Simulation summary

Formula & Symmetry & System & Method & Result & measured \\
\hline
Zn5S3Se2 & R3m & - & mBJ & theoretical lowest direct bandgap 2.962 eV & - \\
In4GaBP6 & C222 & - & PBEsol & theoretical lowest direct bandgap 0.575 eV & - \\
aluminum rhodium hydride (AlRhH$_{6}$) & R-3m & - & mTASK & theoretical lowest direct bandgap 2.162 eV & - \\
rubidium thallium gold iodide (RbTlAu$_{2}$I$_{4}$) & I222 & (010) slab, 12.8 Å slab & LDA & theoretical lowest direct bandgap 2.619 eV & - \\
YVO4 & P2/c & on the lattice of InVO4 & HSE12s & theoretical lowest direct bandgap 4.021 eV & unstrained YVO4 (I41/amd): optical gap 3.7 eV (powder, 295 K, inflection point of the photoluminescence excitation edge) \\
γ-TeO$_{2}$ & - & - & r²SCAN & theoretical lowest direct bandgap 3.636 eV & TeO2 (alpha-TeO2 (paratellurite), P41212): smallest direct gap 3.79 eV (powder, diffuse reflectance spectroscopy) \\
indium titanium fluoride (In$_{2}$TiF$_{6}$) & C2/m & - & HSE06 & theoretical lowest direct bandgap 2.429 eV & - \\
copper aluminum gallium oxide (Cu$_{2}$AlGaO$_{4}$) & R-3m & - & HSE12s & theoretical lowest direct bandgap 4.255 eV; hole conductivity effective mass (directional harmonic mean) 2.425 m_e; isotropic shear modulus μ (Hill approximation) 73.12 GPa; Young's modulus (Voigt–Reuss–Hill average) 193.7 GPa; second-order elastic constant C$_{11}$ 296.1 GPa; second-order elastic constant C$_{12}$ 91.69 GPa & - \\
Zn$_{2}$SnSiAs$_{4}$ & I-42m & +1.6% biaxial strain in (001), no Poisson relaxation & HISS & theoretical lowest direct bandgap 0.984 eV; energy relative to the unstrained structure 6.086 meV/atom; mean in-plane stress (negative in compression) 2.559 GPa & - \\
InBNP & P3m1 & - & PBEsol0 & theoretical lowest direct bandgap 1.422 eV & - \\
Ga4AlN3P2 & C2 & (100) surface, 3.8 Å film & HISS & theoretical lowest direct bandgap 0.578 eV & - \\
Na2LaScTe4 & P2/m & on the lattice of Na2YScTe4 & HSE06 & theoretical lowest direct bandgap 1.464 eV & - \\